DFT results

orthorhombic CuCrF4 (Cmmm, #65) by r2SCAN+U => max. atomic moment 2.55 μ_B, magnetisation μ0M 0.48 T, energy change from FM to the most stable non-FM ordering 6 meV per magnetic atom
orthorhombic Fe5F14 (Cmmm, #65) by r2SCAN+U => max. atomic moment 4.08 μ_B
TlMnF3 (Pm-3m) by r2SCAN+U => max. atomic moment 4.26 μ_B, magnetisation μ0M 0.00 T, energy change from FM to the most stable non-FM ordering -26 meV per magnetic atom; vs measured: ordered moment = 4.9 μB (cubic perovskite, for Mn, 4.2 K, neutron diffraction)
calcite-type YbBO3 by r2SCAN (remark: the magnetic order is undecided) => max. atomic moment 0.93 μ_B, magnetisation μ0M 0.20 T, energy change from FM to the most stable non-FM ordering 0.0 meV per magnetic atom
triclinic Fe4O5(OH)3 (P1, #1) by r2SCAN+U => max. atomic moment 3.94 μ_B, magnetisation μ0M 0.00 T, energy change from FM to the most stable non-FM ordering -105 meV per magnetic atom
tetragonal YMnSi (P4/nmm, #129) by PBE => max. atomic moment 2.00 μ_B, magnetisation μ0M 0.40 T, absolute DOS spin polarization at EF 52 %, energy change from FM to the most stable non-FM ordering 2 meV per magnetic atom
tetragonal YZrGe (I4/mmm, #139) by r2SCAN+rVV10 => max. atomic moment 0.18 μ_B, magnetisation μ0M 0.11 T, absolute DOS spin polarization at EF 8 %, energy change from FM to the most stable non-FM ordering 6 meV per magnetic atom
monoclinic NaCuNiF6 (P2_1, #4) by r2SCAN+U => max. atomic moment 1.54 μ_B, magnetisation μ0M 0.00 T, absolute DOS spin polarization at EF 100 %, energy change from FM to the most stable non-FM ordering -65 meV per magnetic atom
hexagonal ScMn6Al2Ge4 (P6/mmm, #191) by r2SCAN => max. atomic moment 3.11 μ_B, magnetisation μ0M 0.00 T, absolute DOS spin polarization at EF 0.0 %, energy change from FM to the most stable non-FM ordering -4.8 meV per magnetic atom
Na3CoF6 (R-3) by r2SCAN+U => max. atomic moment 3.16 μ_B, magnetisation μ0M 0.00 T, energy change from FM to the most stable non-FM ordering -1 meV per magnetic atom
tetragonal CoRh2H8 (P4/mmm, #123) by r2SCAN => max. atomic moment 1.04 μ_B, magnetisation μ0M 0.15 T, absolute DOS spin polarization at EF 4 %, energy change from FM to the most stable non-FM ordering 36.3 meV per magnetic atom
MnCrO4 (P21/c) by HSE06 => max. atomic moment 2.62 μ_B, magnetisation μ0M 1.06 T, energy change from FM to the most stable non-FM ordering 4 meV per magnetic atom; vs measured: Mn0.5Cr0.5O2 (alloy, orthorhombically distorted rutile, CaCl2 type, Pnnm): saturation moment per atom = 0.107 μB
orthorhombic Na5Mn6As6 (Cmm2, #35) by PBE => max. atomic moment 3.27 μ_B, magnetisation μ0M 0.00 T, absolute DOS spin polarization at EF 0.0 %, energy change from FM to the most stable non-FM ordering -287 meV per magnetic atom
tetragonal Th2OCl (P4/nmm, #129) by r2SCAN+rVV10 => max. atomic moment 0.17 μ_B, magnetisation μ0M 0.00 T, absolute DOS spin polarization at EF 0.0 %, energy change from FM to the most stable non-FM ordering -22.5 meV per magnetic atom
rhombohedral CrBS3 (R-3, #148) by PBE => max. atomic moment 2.41 μ_B, magnetisation μ0M 0.00 T, energy change from FM to the most stable non-FM ordering -219 meV per magnetic atom
trigonal LiFeF4 (P3_121, #152) by r2SCAN+U (remark: the magnetic order is undecided) => max. atomic moment 3.89 μ_B, magnetisation μ0M 0.66 T, energy change from FM to the most stable non-FM ordering 0.0 meV per magnetic atom
cubic CoRuP (F-43m, #216) by r2SCAN => max. atomic moment 0.57 μ_B, magnetisation μ0M 0.00 T, absolute DOS spin polarization at EF 0.0 %, energy change from FM to the most stable non-FM ordering -3 meV per magnetic atom
monoclinic FeO(OH) (Cm, #8) by r2SCAN+U => max. atomic moment 3.97 μ_B, magnetisation μ0M 0.24 T, energy change from FM to the most stable non-FM ordering -119 meV per magnetic atom; vs measured: FeO(OH) (Pnma): ordered moment = 3.64 μB (for Fe, 64.8 K, neutron powder diffraction); FeO(OH) (goethite, Pnma): saturation magnetisation = 0.0025 T (weak moment from uncompensated spins at vacancies)
L10 MnGa (P4/mmm) by r2SCAN => max. atomic moment 3.44 μ_B, magnetisation μ0M 0.00 T, absolute DOS spin polarization at EF 0.0 %, energy change from FM to the most stable non-FM ordering -72.6 meV per magnetic atom; vs measured: MnGa (L1_0, P4/mmm): saturation magnetisation = 0.78 T
tetragonal Eu2FeN2H2 (I4/mmm, #139) by r2SCAN => max. atomic moment 6.41 μ_B, magnetisation μ0M 2.27 T, absolute DOS spin polarization at EF 89 %, energy change from FM to the most stable non-FM ordering 14 meV per magnetic atom
orthorhombic AcFeO3 (Imma, #74) by r2SCAN+U => max. atomic moment 3.92 μ_B, magnetisation μ0M 0.00 T, energy change from FM to the most stable non-FM ordering -271 meV per magnetic atom
B2 VRu by PBE => max. atomic moment 0.57 μ_B, magnetisation μ0M 0.25 T, absolute DOS spin polarization at EF 48 %, energy change from FM to the most stable non-FM ordering 5 meV per magnetic atom
orthorhombic TiFeP (Pnma, #62) by r2SCAN => max. atomic moment 2.05 μ_B, magnetisation μ0M 0.00 T, absolute DOS spin polarization at EF 0.0 %, energy change from FM to the most stable non-FM ordering -52 meV per magnetic atom
cubic Ni3Zn (Pm-3m, #221) by r2SCAN => max. atomic moment 0.54 μ_B, magnetisation μ0M 0.39 T, absolute DOS spin polarization at EF 57 %, energy change from FM to the most stable non-FM ordering 48 meV per magnetic atom